Computed values

According to PBE, orthorhombic perovskite SrSnO3 (space group Pnma) has a density ρ of 6.15 g/cm3, a decomposition energy (negative if stable) of -10 meV/atom and a cohesion energy of 5.03 eV/atom. Measurements on it find a density of 6.56 g/cm³ (orthorhombic, powder, X-ray density). At the r2SCAN level, Yb3Ag3Ge2As (space group P-62m) shows a formation energy per atom of -0.7 eV/atom. At the r2SCAN level, Cs4Ni3PtO8 (space group Amm2) shows a density ρ of 4.74 g/cm3, a decomposition energy (negative if stable) of 19 meV/atom and a cohesion energy of 4.07 eV/atom. According to PBE, LiFeSiO4 (space group Pc) has a total magnetic moment per atom of 0.0 μ_B/atom. According to LDA, graphite (C) (space group P63/mmc) (-1% equibiaxial strain in (0001)) has a wavenumber of the lowest-lying optical phonon at the Brillouin zone centre (negative if imaginary) of 44.55 cm-1. At the r2SCAN level, BiMg2AlO6 (space group C2/m) shows a density ρ of 5.57 g/cm3, a decomposition energy (negative if stable) of 237 meV/atom and a cohesion energy of 4.76 eV/atom. According to r2SCAN+U, Rb2LiCrF6 (space group Fm-3m) (remark: the magnetic order is undecided) has a total magnetic moment per atom of 0.3 μ_B/atom. At the r2SCAN level, a (0 1 7)-oriented surface of Tm3Cu4Si4 (space group Immm) shows a non-dissociative NH3 adsorption energy with the r2SCAN functional of -1.15 eV. According to r2SCAN, UAs2 (space group P4/nmm) has a cell volume per atom of 22 A^3/atom. Experimentally, it has a volume of 21.15 Å³/atom (diffraction). According to PET-OMAD-S (machine-learned potential), SnSiGe2 (space group P-4m2) has an incompressibility of 60 GPa. According to r2SCAN+U, FeMo2O4 (space group C2/m) has a site magnetic moment (max.) of 3.40 μB, a μ_0M of 0.00 T and a ferromagnetic stabilization energy relative to the lowest competing magnetic order of -80 meV per magnetic atom. According to PBE+D3(BJ), a sheet of MgGeBr6 (space group R3) (2-layer) has a cleavage energy of 0.2 J/m2. According to r2SCAN, Hf2CoAl3 (space group R-3m) has a density ρ of 8.50 g/cm3, a decomposition energy (negative if stable) of 13 meV/atom, a cohesion energy of 5.21 eV/atom and a N(E_F) of 0.53 per eV per atom. According to PBEsol, Nb2CN (space group P-6m2) has a density ρ of 8.216 g/cm3, an average nearest-neighbor distance of 2.183 Å, a lattice parameter a of 3.019 Å, a cell parameter along the c axis of 10.85 Å and a mean Nb-site bond distance (CN = 6) of 2.209 Å. At the PBE level, a (1 0 0)-oriented surface of NaZnSb (space group P4/nmm) (11.2 Å thick) shows a workfunction of 3.6 eV. According to LDA, BN (space group F-43m) has a speed of sound (longitudinal, polycrystalline) of 16.20 km/s, a polycrystalline shear wave velocity of 10.60 km/s and a Debye temperature from elastic constants of 1930 K. When it is measured, the longitudinal speed of sound is 16420 m/s (zincblende, orientational average, from measured elastic moduli), the transverse speed of sound is 11200 m/s (zinc blende, orientational average, inelastic X-ray scattering) and the Debye temperature is 1700 K (zincblende, derived from infrared spectrum, infrared spectroscopy). According to PBE+rVV10L, a sheet of ReSTe (space group P63mc) (1 monolayer) has a cleavage energy of 0.4 J/m2. According to HSE06, CuGaS2 (space group Pmc21) (no spin) has a theoretical direct gap E_g^dir of 1.88 eV and a density ρ of 4.33 g/cm3. Experimentally, CuGaS2 (chalcopyrite, I-42d) has a band gap of 2.5 eV. Experimentally, CuGaS2 (gallite, I-42d) has a density of 4.36 g/cm³. At the r2SCAN+rVV10 level, KTaSe3 (space group P63mc) shows a cell volume per atom of 28 A^3/atom. According to r2SCAN, Mg6Ni23 (space group Fm-3m) has a cell volume per atom of 12 A^3/atom. According to r2SCAN+U, LiMn2F6 (space group P42nm) has a density ρ of 3.60 g/cm3. At the r2SCAN+rVV10 level, TlFeI3 (space group Pnma) shows a site magnetic moment (max.) of 3.50 μB, a μ_0M of 0.00 T and a ferromagnetic stabilization energy relative to the lowest competing magnetic order of -8 meV per magnetic atom. According to HSE06, W3O6(BO3)2 (space group P1) has a theoretical band-gap energy of 3.5 eV. At the PBE level, rock-salt RbBr (space group Fm-3m) shows a theoretical band-gap energy of 4.2 eV. In the lab, it shows a band gap of 7.4 eV (rocksalt).